## CoPSe (Pbca, Z = 8, cell quoted from ICSD 624624)
Experimental results
cell volume V: 351 Å³

## ZrCo2 (MgCu2 type, Fd-3m, Z = 8)
Experimental results
cell volume V: 334 Å³

## SbSeI (Pnma, Z = 4, structure determination)
Experimental results
cell volume V: 374 Å³

## LiBr (Fm-3m, Z = 4, X-ray diffraction)
Experimental results
cell volume V: 165 Å³

## DyFe6Ge6 (Cmcm, Z = 4, single crystal, 250 K, single-crystal X-ray diffraction)
Experimental results
cell volume V: 734 Å³

## LiFeAs (tetragonal 111-type, P4/nmm, 6 atoms per cell, synchrotron x-ray powder diffraction)
Experimental results
cell volume V: 91 Å³

## TbPO4 (I41/amd, Z = 4, diffraction)
Experimental results
cell volume V: 292 Å³

## DySb (NaCl type, Fm-3m, Z = 4)
Experimental results
cell volume V: 233 Å³